Computed values

crystal  space group  case  method  result  experiment
thenardite-type silver sulfate  -  -  PBE+D3  a 5.575 angstrom; lattice parameter b 11.142 angstrom; length of lattice vector c 12.533 angstrom  a = 5.82 Å (oF56, on the paper's own axes)
ordered Sr0.5Ca0.5SO4  R-3, no. 148  -  HSE06  a 4.975 angstrom; length of lattice vector c 22.00 angstrom; calculated density 3.379 g/cm^3; mean nearest-neighbor separation 1.655 angstrom; shortest O–X distance (X in the first shell) 1.466 angstrom; distance from O to its farthest first-shell neighbor 1.467 angstrom  -
CaMn2O4  Pbcm  -  optB86b-vdW  a 3.167 angstrom; lattice parameter b 9.883 angstrom; length of lattice vector c 9.662 angstrom  a = 3.149, b = 9.98, c = 9.66 Å (280 K, diffraction, on the paper's own axes)
Sc2InGaN4  Amm2  -  HSE06  a 3.412 angstrom; lattice parameter b 6.844 angstrom; length of lattice vector c 9.550 angstrom; calculated density 4.921 g/cm^3; mean nearest-neighbor separation 2.034 angstrom  -
Mo3Ta2Ti  P4/mmm, no. 123  -  r2SCAN  a 3.204 angstrom; length of lattice vector c 9.587 angstrom; calculated density 11.77 g/cm^3; mean nearest-neighbor separation 2.769 angstrom; minimum distance between any two atoms 2.761 angstrom  -
IrNb  P4/mmm, no. 123  Mn(Ir) center, 1/16 substitution  r2SCAN  a 2.859 angstrom; length of lattice vector c 3.887 angstrom; average distance from the dopant site to its 12 nearest neighbors 2.861 angstrom; per-atom volume change ΔV/V_0 0.340 %  -
Pd3S  Cmcm, no. 63  -1.5% strain applied along the [100] axis  r2SCAN  a 7.248 angstrom; lattice parameter b 5.376 angstrom; length of lattice vector c 6.472 angstrom; calculated density 9.253 g/cm^3; mean nearest-neighbor separation 2.325 angstrom; shortest S–X distance (X in the first shell) 2.307 angstrom  unstrained Pd3S (orthorhombic high-temperature phase, Ama2): density 9.58 g/cm³ (quenched, direct density measurement)
FeSi-type ruthenium monosilicide  -  Ta(Ru) center, 1/16 substitution  r2SCAN  a 4.722 angstrom; average distance from the dopant site to its 13 nearest neighbors 2.734 angstrom; per-atom volume change ΔV/V_0 1.075 %  -
PtY3  Cmcm, no. 63  at 6 GPa  r2SCAN  a 3.755 angstrom; lattice parameter b 11.97 angstrom; length of lattice vector c 8.940 angstrom; calculated density 7.636 g/cm^3; mean nearest-neighbor separation 2.877 angstrom; average Pt-site bond length (8 nearest neighbors) 2.944 angstrom  -
Ta2HfVC3  Cm  -  r2SCAN  a 10.35 angstrom; lattice parameter b 3.137 angstrom; length of lattice vector c 5.402 angstrom; calculated density 12.10 g/cm^3; mean nearest-neighbor separation 2.123 angstrom; β angle of the conventional unit cell 100.9 °  -
VNO2F6  Cmmm, no. 65  at 2 GPa  r²SCAN+D3(BJ)  a 6.630 angstrom; length of lattice vector c 5.345 angstrom; calculated density 3.084 g/cm^3; mean nearest-neighbor separation 1.577 angstrom  -
Ti2NbVO8  Immm  Zr substituting for Ti, 1 in 8  r2SCAN  a 6.015 angstrom; lattice parameter b 6.559 angstrom; length of lattice vector c 6.611 angstrom; average distance from the dopant site to its 6 nearest neighbors 2.080 angstrom; per-atom volume change ΔV/V_0 1.484 %  -
PtZrHfSe6  Cm, no. 8  -  r²SCAN+rVV10  a 14.15 angstrom; lattice parameter b 3.746 angstrom; length of lattice vector c 8.568 angstrom; calculated density 7.176 g/cm^3; mean nearest-neighbor separation 2.579 angstrom; β angle of the conventional unit cell 107.0 °  -
RhSrKH6  F-43m, no. 216  -  HSE06  a 7.743 angstrom; calculated density 3.372 g/cm^3; mean nearest-neighbor separation 1.902 angstrom; minimum distance between any two atoms 1.659 angstrom  -
NbTa2B6  P6/mmm, no. 191  -  r2SCAN  a 5.359 angstrom; length of lattice vector c 3.312 angstrom; calculated density 10.48 g/cm^3; mean nearest-neighbor separation 1.997 angstrom  -
WAl2O6  P-31m, no. 162  biaxially strained by -2.4% in the (0001) plane  r2SCAN  a 4.641 angstrom; length of lattice vector c 4.353 angstrom; calculated density 6.826 g/cm^3; mean nearest-neighbor separation 1.874 angstrom; shortest Al–X distance (X in the first shell) 1.869 angstrom; distance from Al to its farthest first-shell neighbor 1.869 angstrom  -
NiAs-type niobium monosulfide  -  atoms initially in the NiAs-type arrangement  PBEsol  a 3.253 angstrom; length of lattice vector c 6.600 angstrom; calculated density 6.860 g/cm^3; mean nearest-neighbor separation 2.500 angstrom; d_min(Nb–any atom) 2.500 angstrom  a = 3.32, c = 6.46 Å (NiAs type, with excess S, X-ray powder diffraction)
Zr3Te2  I4/mmm, no. 139  -  r²SCAN+D3(BJ)  a 3.747 angstrom; length of lattice vector c 18.08 angstrom; calculated density 6.920 g/cm^3; mean nearest-neighbor separation 2.948 angstrom; shortest Te–X distance (X in the first shell) 2.928 angstrom; distance from Te to its farthest first-shell neighbor 3.027 angstrom  -
Al2BaTe4  P4/nbm, no. 125  Cs(Ba) center, 1/4 substitution  r2SCAN  a 8.749 angstrom; length of lattice vector c 6.766 angstrom; average distance from the dopant site to its 8 nearest neighbors 3.772 angstrom; per-atom volume change ΔV/V_0 2.646 %  -
geikielite (magnesium titanate)  -  -  PBE  a 5.097 angstrom; length of lattice vector c 14.033 angstrom  a = 5.057, c = 13.903 Å (powder X-ray diffraction)
Al3NiPtCo  P4/mmm, no. 123  Au(Pt) center, 1/8 substitution  r2SCAN  a 2.832 angstrom  -
gallium antimonide  Cmc21, no. 36  -  r2SCAN  a 4.321 angstrom; lattice parameter b 7.483 angstrom; length of lattice vector c 7.130 angstrom; calculated density 5.517 g/cm^3; mean nearest-neighbor separation 2.652 angstrom; avg. distance from Sb to its 4 NNs 2.655 angstrom  GaSb (F-43m): density 5.6 g/cm³
Co4MnGe6  I-42m, no. 121  -  r2SCAN  a 6.080 angstrom; length of lattice vector c 8.577 angstrom; calculated density 7.610 g/cm^3; mean nearest-neighbor separation 2.327 angstrom  -
CdHgSBr  Cmmm, no. 65  -  r2SCAN  a 9.611 angstrom; lattice parameter b 16.883 angstrom  -